When fluorite cerium dioxide is calculated with MS-PBEl, the formation enthalpy is -3.42 eV atom⁻¹. Measurements on it find a formation enthalpy of -3.767 eV/atom (powder, calorimetry).
When TiAuIn intermetallic [#194] is calculated with PET-OMat-S (machine-learned potential), the formation enthalpy is -0.26 eV atom⁻¹.
When Rb3OBr [#62] is calculated with r2SCAN+rVV10, the formation enthalpy is -1.48 eV atom⁻¹.
When NbWMo intermetallic [#107] is calculated with r2SCAN+SOC, the formation enthalpy is -0.08 eV atom⁻¹.
When MoPd6Al [P4/mmm] is calculated with PET-OMat-S (machine-learned potential), the formation enthalpy is -0.35 eV atom⁻¹.
When Sc3Hf2 intermetallic [#15] is calculated with r2SCAN, the formation enthalpy is 0.04 eV atom⁻¹.
We ran HSE06+D3 on In2ZrF6 (indium zirconium fluoride) [#164] and found that its formation enthalpy is -2.89 eV atom⁻¹.
When IrCo4Ni3 intermetallic [#156] is calculated with PET-OMat-S (machine-learned potential), the formation enthalpy is 0.05 eV atom⁻¹.
We ran rev-vdW-DF2 on SrIn4 intermetallic [#139] (remark: doubtful: it includes the strain energy of another functional's geometry) and found that its formation enthalpy is -0.27 eV atom⁻¹.
When Rb2DyYS4 (rubidium dysprosium yttrium sulfide) [#10] is calculated with r2SCAN+rVV10, the formation enthalpy is -2.18 eV atom⁻¹.
When Rb2MgZn3F12 (rubidium magnesium zinc fluoride) [#166] is calculated with r2SCAN, the formation enthalpy is -2.64 eV atom⁻¹.
We ran r2SCAN+U on TiV2O6 (titanium vanadium oxide) [#12] and found that its formation enthalpy is -2.70 eV atom⁻¹.
When CsNS3 [#160] is calculated with HSE06, the formation enthalpy is 0.01 eV atom⁻¹.
We ran PET-OMat-S (machine-learned potential) on WNi4Al3 intermetallic [#139] and found that its formation enthalpy is -0.40 eV atom⁻¹.
When GaAtBr [P1] is calculated with r2SCAN+rVV10, the formation enthalpy is -0.56 eV atom⁻¹.
When SrPd2Ge (strontium palladium germanide) [#194] is calculated with r2SCAN, the formation enthalpy is -0.69 eV atom⁻¹.